Calculated properties

GGA-PBEsol run on CuAu-type NbIr finished: lowest optical-branch frequency at the BZ center (negative for an imaginary mode) = 150.6 1/cm
HSE run on rhombohedral holmium oxide fluoride, free holes finished: thermoelectric power (TEP) at 600 K with doping of 1e+18 per cubic centimetre = 779 μV/K, thermoelectric power (TEP) at 600 K with doping of 1e+19 per cubic centimetre = 580 μV/K, thermoelectric power (TEP) at 600 K with doping of 1e+20 per cubic centimetre = 382 μV/K, thermoelectric power (TEP) at 600 K with doping of 1e+21 per cubic centimetre = 185 μV/K
r²SCAN run on NiHf2N2 (#139) finished: average Bader volume of Ni = 13.9 Å3, average Bader volume of Hf = 11.3 Å3, average Bader volume of N = 10.9 Å3
r²SCAN+U run on MnP2O7 (P63/m) finished: bulk elastic modulus = 81 GPa
HSE06 + spin-orbit coupling run on PtN2S2 (#12), free holes finished: thermoelectric power (TEP) at 900 K with doping of 1e+18 per cubic centimetre = 883 μV/K, thermoelectric power (TEP) at 900 K with doping of 1e+19 per cubic centimetre = 685 μV/K, thermoelectric power (TEP) at 900 K with doping of 1e+20 per cubic centimetre = 487 μV/K, thermoelectric power (TEP) at 900 K with doping of 1e+21 per cubic centimetre = 287 μV/K
r²SCAN run on Y2Co3Ru3B4 (#10) finished: total magnetic moment per atom = 0.08 μB per atom
r²SCAN+rVV10 run on RbNdS2 (#166) finished: rubidium phonon band centre = 83 1/cm, neodymium phonon band centre = 110 1/cm, sulfur phonon band centre = 209 1/cm
HLE17 run on ordered Rb2K0.5Na0.5Bi (#187) (remark: doubtful) finished: mh* (harmonic average over directions) = 1.547 m_e
r²SCAN run on B24Co34Fe29Ta13 metallic glass (remark: a learned potential made the glass) finished: harmonic heat capacity at 100 K = 0.178 J/(g K), harmonic heat capacity at 150 K = 0.248 J/(g K), harmonic heat capacity at 200 K = 0.292 J/(g K), harmonic heat capacity at 250 K = 0.321 J/(g K), harmonic heat capacity at 300 K = 0.340 J/(g K), harmonic heat capacity at 400 K = 0.363 J/(g K)
r²SCAN run on InAsO4·H2O (#2) finished: 1D u_rms(In) at 298 K = 0.080 Å, 1D u_rms(H) at 298 K = 0.176 Å, 1D u_rms(As) at 298 K = 0.074 Å, 1D u_rms(O) at 298 K = 0.105 Å
r²SCAN+U run on huntite-type lanthanum ferroborate finished: u_rms of La along c at 298 K = 0.090 Å, 298 K rms displacement ⟨u_⊥c²⟩^(1/2) of lanthanum atoms = 0.088 Å, u_rms of Fe along c at 298 K = 0.072 Å, 298 K rms displacement ⟨u_⊥c²⟩^(1/2) of iron atoms = 0.068 Å, u_rms of B along c at 298 K = 0.081 Å, 298 K rms displacement ⟨u_⊥c²⟩^(1/2) of boron atoms = 0.069 Å
r²SCAN+rVV10 run on Sr4P2Se (#227) finished: shortest Sr–P bond length = 3.02 Å, shortest Sr–Se bond length = 3.06 Å
r²SCAN shifted to the HSE06 gap run on Mg5TiO4(BO3)2 (#26) finished: static refractive index n(0) = 1.83, ion-clamped dielectric constant = 3.36, index of refraction at 589 nm = 1.89, optical birefringence (λ → ∞) = 0.027, optical birefringence at 589 nm = 0.028, photon energy hν at the 1 per micron onset of direct absorption = 2.69 eV
r²SCAN run on In5P4As (I-4) finished: atomic volume = 26.3 A^3/atom
HSE run on 4H-SiC (P63mc), C on Si's site next to Mg on Si's site (remark: shallow levels aren't counted) finished: highest stable charge state = 1 e, lowest stable charge state = -2 e
PET-OMat-S (machine-learned potential) run on Ta2NbMo3C3 (#156) finished: bulk elastic modulus = 243 GPa
r²SCAN+U run on SrLaMnRuO6 (Pc) finished: absolute value of the nuclear quadrupole coupling constant of lanthanum = 49.8 MHz, highest ν_NQR(La) = 10.4 MHz, main component Vzz of the EFG tensor at Mn = -0.46 ×10²¹ V/m², η of the EFG at Mn = 0.68, absolute value of the nuclear quadrupole coupling constant of manganese = 3.63 MHz, highest ν_NQR(Mn) = 1.01 MHz
r²SCAN run on CoInSn (Fddd) finished: Fermi-level density of states = 0.50 per eV per atom
r²SCAN run on Sc2Ni2Pt (P4/mbm) finished: main component Vzz of the EFG tensor at Sc = -1.99 ×10²¹ V/m², η of the EFG at Sc = 0.69, absolute value of the nuclear quadrupole coupling constant of scandium = 10.6 MHz, highest ν_NQR(Sc) = 2.16 MHz, main component Vzz of the EFG tensor at Ni = 6.51 ×10²¹ V/m², η of the EFG at Ni = 0.46
r²SCAN run on La2IrSi (#38) finished: L* value = 76, a* = -2, colour coordinate b* = 1, chroma C* = 3
r²SCAN run on Zr2O (#58) finished: mean Bader charge on zirconium atoms = 0.74 e, mean Bader charge on oxygen atoms = -1.48 e
r²SCAN run on Sc3RhGa2AlGe2 (#38) finished: per-atom electron population of the occupied Ga(4p) states = 2.3, DOS-weighted average of E − EF over occupied Ga 4p states = -4.02 eV, per-atom electron population of the occupied Al(3p) states = 2.2, DOS-weighted average of E − EF over occupied Al 3p states = -4.14 eV, per-atom electron population of the occupied Ge(4s) states = 1.3, DOS-weighted average of E − EF over occupied Ge 4s states = -9.52 eV
r²SCAN run on SrRhZnSn2 (P4/nmm) finished: shortest Rh–Sn bond length = 2.61 Å, shortest Zn–Sn bond length = 2.79 Å, shortest Sr–Sn bond length = 3.46 Å
GGA-PBEsol run on lutetium orthotantalate (#36) finished: atomic volume = 13.0 A^3/atom; vs measured: LuTaO4 (P2/c): volume = 11.92 Å³/atom (diffraction)